Simulation summary

DFT-r2SCAN run on BaLa2Ag2In2 [R-3m] finished: lightness in the CIE L*a*b* color space = 78, CIELAB red-green coordinate a* = -1, CIELAB b* = 3, colour coordinate C* (CIELAB) = 3
DFT (LDA) run on Ruddlesden-Popper barium orthostannate (remark: without LO-TO splitting) finished: highest phonon wavenumber at q = 0 (without LO–TO splitting) = 647 1/cm
DFT-HSE06 run on Sc3.75As0.25C3 [I-43d], random mixed crystal finished: calculated band gap in the presence of spin-orbit coupling = 1.18 eV
DFT-r2SCAN run on Ba2Se7O16 [P1] finished: compression modulus = 13 GPa
DFT-r2SCAN run on AgAlS2 [R3m] finished: hole eff. mass (ab plane) = 0.60 m_0, hole eff. mass (c direction) = 1.2 m_0
DFT-r2SCAN run on SrAg11Zn intermetallic [C2/m] finished: shear modulus μ = 24.3 GPa, modulus of elasticity = 66.4 GPa, lateral contraction ratio ν = 0.37, mass per unit volume = 9.01 g/cm^3, bulk modulus of elasticity = 82.9 GPa, universal anisotropy index A^U = 0.69
strained cells' stresses (r²SCAN+rVV10) run on Zn3TeSe2 [Cc] finished: longitudinal (P-wave) modulus fed into AMSET = 99 GPa
r²SCAN shifted to the HSE06 gap run on K3SbO4 [P2/c] finished: long-wavelength limit of the optical refractive index n∞ = 1.73, ε∞ = 3.01, n at 589 nm = 1.76, zero-frequency electronic birefringence Δn(0) = 0.031, birefringence Δn at 589 nm = 0.036, Abbe's number = 34
DFT-r2SCAN run on ordered Ta0.8Nb0.2Re [I4/mmm] finished: magnetization M = 0.00 μ_B/atom
r²SCAN+U run on NiFeV4O12 (nickel iron vanadium oxide) [C2] finished: conduction-band effective mass at 14° from the c axis = 4.1 m_0, effective mass of electrons at an angle of 14° to the normal of the (100) plane = 12 m_0, me* along b = 15 m_0
DFT-HSE06 run on wurtzite beryllium oxide, 4 GPa finished: calculated minimum vertical band gap = 9.724 eV [lab value: BeO (wurtzite, P63mc) at ambient pressure: band gap 10.6 eV]
r²SCAN with HSE06 band edges run on Ni2Si on Ga2AsSb(110) (remark: this method failed a lab check: a barrier's change between two contacts on one III–V crystal; this method failed a lab check: a barrier's change between two nitrides or other such compounds on Si or Ge) finished: n-SBH = 0.10 eV, p-SBH = 0.31 eV
DFT-r2SCAN run on Sc2CuSi3 (scandium copper silicide) [Fmmm] finished: average imaginary part of the interband relative permittivity (800–2500 nm) = 22
DFT-PBEsol run on Fe4PtNi intermetallic [P6/mmm] finished: mass per unit volume = 11.55 g/cm^3, nearest-neighbor distance averaged over all atoms = 2.364 Å, lattice parameter along the a axis = 4.010 Å, c-axis lattice parameter = 4.925 Å, mean separation ⟨d⟩ between iron and its 11 closest neighbors = 2.509 Å
DFT-r2SCAN run on Sr2Pd5Au12 intermetallic [R-3m] finished: ωp = 4.21 eV, rms electron group velocity at EF = 6.41 ×10⁵ m/s, resistivity–mean free path product (ρλ) = 18.9 ×10⁻¹⁶ Ω m², minimum plasma frequency = 3.80 eV, largest intraband plasma frequency = 4.93 eV, resistivity–mean free path product along the best axis = 14.2 ×10⁻¹⁶ Ω m²
DFT-HSE06 run on Li4ZnWO6 (lithium zinc tungsten oxide) [C2/m] finished: V/N = 8.9 Å³/atom
HSE06 with spin–orbit coupling run on montroydite (mercuric oxide) [Pnma], electron carriers finished: peak relaxation-time-normalized power factor at room temperature = 9.3 ×10¹⁰ W/(m K² s), peak relaxation-time-normalized power factor at 600 K = 22 ×10¹⁰ W/(m K² s), peak relaxation-time-normalized power factor at 900 K = 36 ×10¹⁰ W/(m K² s)
DFT-r2SCAN run on CoPt2 intermetallic [Cmcm] finished: absolute local spin moment on Co including SOC = 2.23 μB, absolute local spin moment on Pt including SOC = 0.35 μB, total spin magnetization with SOC = 2.80 μB per formula unit
r²SCAN+U run on Sn2VF6 [C2/c] finished: electron occupation of the 2p subshell per fluorine atom = 5.6, occupied F 2p band centre relative to the VBM = -6.00 eV
DFT-r2SCAN run on Ba4Mg3 [I4/mmm] finished: mean Ba Bader volume = 46.0 Å3, mean Mg Bader volume = 46.5 Å3
DFT-r2SCAN run on Ru2HfGa intermetallic [P4/mmm] finished: electron occupation of the 4p subshell per gallium atom = 2.1, EF-referenced center of mass of the occupied Ga 4p partial DOS = -3.46 eV
r²SCAN+U run on Y2CoAlO6 (yttrium cobalt aluminum oxide) [P21/c] finished: density-of-states mass of conduction electrons = 5.9 m_0, NC (300 K) = 3.6e+20 per cm³, gap to the next-higher conduction band = 0.00 eV, hole effective mass mh* = 3.7 m_0, mh* (DOS) = 6.2 m_0, valence band effective density of states Nv at room temperature = 3.9e+20 per cm³
DFT-r2SCAN run on YbAg2Si2 (ytterbium silver silicide) [I4/mmm] finished: electron-phonon coupling strength = 0.15, percentage of the electron-phonon coupling constant λ from the three lowest branches = 22 %, critical temperature for superconductivity = 0.00 K, superconducting Tc from anisotropic theory = 0.00 K, phonon-enhanced Sommerfeld coefficient = 5.3 mJ/(K² mol of formula units), DOS at EF summed over both spin channels = 0.39 per eV per atom
DFT-r2SCAN run on Y2Ni2Si [C2/c] finished: E_f = -0.63 eV per atom